First-principles data

## Nb4ZnC2Sb (P-6m2)
r²SCAN results
interband ε2 (3 eV): 19
interband ε2 (5 eV): 12

## P21/c ZrO2(11-1) on I4/mmm Sr4P2O(001)
r²SCAN+rVV10 results
work of separation: 0.840 J/m²
shortest distance across: 2.45 Å
interface dipole: 0.649 eV

## K2MnBr2F2 (I4/mmm)
HSE06 results
calculated least direct gap: 5.53 eV

## Hf2CrAl3 (P63/mmc)
r²SCAN results
elastic constant (C11): 246 GPa
elastic constant (C12): 57.2 GPa
elastic constant (C13): 64.0 GPa
elastic constant (C33): 248 GPa
elastic constant (C44): 106 GPa

## Ba2MgAsP (Cmc21), at 600 K
r²SCAN+rVV10 results
lattice thermal conductivity (a): 1.7 W/(m K)
lattice thermal conductivity (b): 0.85 W/(m K)
lattice thermal conductivity (c): 1.1 W/(m K)

## Zr3O3N2 (Cm)
r²SCAN results
largest longitudinal e: 0.51 C/m²
largest longitudinal d: 1.9 pC/N
largest shear d: 2.5 pC/N
size of hydrostatic d: 1.6 pC/N
largest longitudinal g: 10.1 mV m/N
largest thickness coupling k2: 0.5 %

## Ti5Al2C3 MAX phase, -1% uniaxial strain along [11-20]
r²SCAN results
density of states within about 0.2 eV of the Fermi level: 0.316 states/eV per atom
energy relative to the unstrained cell: 1.364 meV/atom
uniaxial stress, positive in tension: -3.346 GPa

## MnFe6Ga6 (Immm)
r²SCAN results
site moments (Mn): 3.86 μB

## PdCrSnO6 (P42nm)
r²SCAN results
elastic constant (C11): 273 GPa
elastic constant (C12): 211 GPa
elastic constant (C13): 165 GPa
elastic constant (C33): 460 GPa
elastic constant (C44): 88.9 GPa
elastic constant (C66): 213 GPa

## La2TiVO6 (P21/c)
r²SCAN+U results
net magnetic moment: 0.00 μB per atom

## hexagonal iron germanide
vdW-DF-cx results
volume: 13.9 Å³ per atom
measured: FeGe (P213): volume = 12.89 Å³/atom (diffraction)

## ordered AuInSe1.5S0.5 (C2)
r²SCAN+rVV10 results
mean electron effective mass: 0.42 electron masses

## ordered Si0.75Ge0.25S1.5Se0.5 (P1)
HSE06+D3(BJ) results
hole mass (harmonic mean over directions): 1.434 m_e
shear modulus (Hill average): 7.78 GPa
Young's modulus (Hill average): 20.47 GPa
highest zone-centre vibration of the computed cell: 611.0 cm⁻¹
energy of mixing from Si2S3Se and Ge2S3Se in the Cm structure: 2.405 meV/atom
Poisson's ratio (Hill average): 0.315

## Mg7Au2In (I4/mmm)
r²SCAN results
interband ε2 (0.5 eV): 68
interband ε2 (0.75 eV): 45
interband ε2 (1 eV): 29
interband ε2 (1.25 eV): 20
interband ε2 (1.5 eV): 17
interband ε2 (2 eV): 24

## ScAuZn (P-62m)
r²SCAN results
states at the Fermi level per eV per atom of its element (Sc 3d): 1.35
states at the Fermi level per eV per atom of its element (Au 5d): 0.072
states at the Fermi level per eV per atom of its element (Zn 3d): 0.009

## RuPS (P21/c)
r²SCAN results
highest phonon frequency: 481 cm-1
mean phonon frequency: 309 cm-1
Debye temperature of the mean phonon frequency: 593 K
widest phonon gap: 0 cm-1
zero point energy: 57.5 meV/atom
isochoric specific heat at 298 K: 0.376 J/(g K)